Computed values

[r²SCAN+rVV10] trigonal ceric molybdate (CeMo₂O₈) (P3̄m1): calculated electronic band gap = 2.22 eV
[r²SCAN] TaAuZn2 (P4/mmm): avg. Bader charge (Ta) = 0.52 e, avg. Bader charge (Au) = -0.55 e, avg. Bader charge (Zn) = 0.02 e
[HSE] orthorhombic Y₂GaSbO₇ (Imma): calculated electronic band gap = 4.35 eV
[r²SCAN] orthorhombic LiNpSb₂O₈ (Cmmm): ΔE_hull = 49 meV per atom, cohesive energy per atom = 4.94 eV atom⁻¹, mass density = 6.78 g cm⁻³, DFT+SOC formation energy = -2.151 eV atom⁻¹
[r²SCAN] orthorhombic PdRhO₃ (Cmmm): mass density = 7.64 g cm⁻³
[r²SCAN shifted to the HSE06 gap] monoclinic NaAc₂OsO₆ (P2₁/c): refractive index at 589 nm at 4° to the c axis = 2.18, 589 nm refractive index along an indicatrix axis inclined at 42° to a = 2.20, 589 nm refractive index along an indicatrix axis inclined at 26° to b = 2.25
[r²SCAN] triclinic Na₈Al₆HSi₆O₂₆Br (P1), (011̄) surface: specific surface energy = 1.09 J m⁻²
[r²SCAN] YGaSn (I41md): tin electric field gradient (Vzz) = 7.71 ×10²¹ V/m², Sn quadrupolar asymmetry parameter ηQ = 0.86
[GGA-PBEsol] orthorhombic SbNO (I2₁2₁2₁): lowest ω_opt(Γ) (< 0 if imaginary) = 138.2 cm⁻¹
[r²SCAN+rVV10] K2AgTaS4 (Fddd): average QTAIM atomic volume of K = 22.2 Å3, average QTAIM atomic volume of Ag = 22.2 Å3, average QTAIM atomic volume of Ta = 14.1 Å3, average QTAIM atomic volume of S = 33.8 Å3
[WC] Cs2PdSe2 (Immm): electron effective mass m* = 0.92 mₑ
[r²SCAN+rVV10] triclinic C₁₃H₈ClF₂NO (P1̄): enthalpy of formation = -0.26 eV atom⁻¹
[HSE06+D3] Ca2In2S5 (P-3m1), -0.8% biaxial strain in the (0001) plane: lowest ω_opt(Γ) (< 0 if imaginary) = 26.30 cm⁻¹
[r²SCAN+rVV10 with HSE06 band edges] orthorhombic BaLaAuTeSe₂ (Cmcm), La-site vacancy (V_La), defect formation energy minimized over growth conditions (remark: further charges may be stable): E_form at the VBM (q = +1) = 2.56 eV, E_form at the VBM (q = -3) = 3.81 eV
[r²SCAN] CuMnCr4S8 (F-43m), at 600 K: third-order force as a percentage of the second-order force for classical thermal displacements = 25, % of heat-carrying phonon scattering from 4ph processes = 10, percentage of κ_lat carried by phonon coherences = 5
[r²SCAN] monoclinic CaNb₃O₈ (Cm): enthalpy of formation = -2.95 eV atom⁻¹
[r²SCAN shifted to the HSE06 gap] Hf3SiO8 (I-42m): real part of the refractive index at 589 nm with the electric field perpendicular to c = 2.06, refractive index n in the crystallographic c direction at λ = 589 nm = 2.00
[r²SCAN] orthorhombic Ba₂SrTi₃O₉ (Cmm2): avg. Bader charge (Ba) = 1.57 e, avg. Bader charge (Sr) = 1.64 e, avg. Bader charge (Ti) = 2.31 e, avg. Bader charge (O) = -1.30 e
[r²SCAN+U] ilmenite-type manganese metastannate, at a temperature of 300 K: intragrain lattice thermal conductivity along a for a grain size of 100 nm = 5.5 W/m-K, intragrain lattice thermal conductivity along b for a grain size of 100 nm = 5.5 W/m-K, κL along c in a single 100 nm grain = 4.0 W/m-K
[r²SCAN+rVV10] monoclinic Bi₂SbS₄Br (C2/m): 6s-projected electron count per Bi site in the occupied bands = 2.0, barycentre of the filled part of the Bi 6s band referenced to the valence band edge Ev = -10.71 eV, 6p-projected electron count per Bi site in the occupied bands = 2.2, 5s-projected electron count per Sb site in the occupied bands = 1.9, barycentre of the filled part of the Sb 5s band referenced to the valence band edge Ev = -8.26 eV, 5p-projected electron count per Sb site in the occupied bands = 2.3
[r²SCAN] tetragonal Cs₄₈CrAg₁₅Te₁₆ (I4mm) (remark: the magnetic order is undecided): maximum local moment m_max = 4.84 μ_B, μ0M = 0.01 T, energy change from FM to the most stable non-FM ordering = 0.0 meV per magnetic atom
[r²SCAN] γ-Y2Si2O7 (P21/c), temperature: 300: lattice contribution to the c-axis thermal conductivity at 300 K from Boltzmann transport theory at the r2SCAN level = 5.87 W/m-K; vs lab value: Y2Si2O7 (C2/m): thermal conductivity = 6.3 W/(m K) (polycrystal, 295 K, steady-state thermoreflectance)
[r²SCAN] monoclinic Ba₃As₂P₄O₁₆ (C2/c): dNN(P–O) = 1.50 Å, dNN(As–O) = 1.77 Å, dNN(Ba–O) = 2.70 Å
[r²SCAN+rVV10] double perovskite Ca₃WO₆(001) with a fcc Cu(100) overlayer: closest atomic contact across the interface = 1.94 Å, interface dipole potential step ΔV = 2.14 eV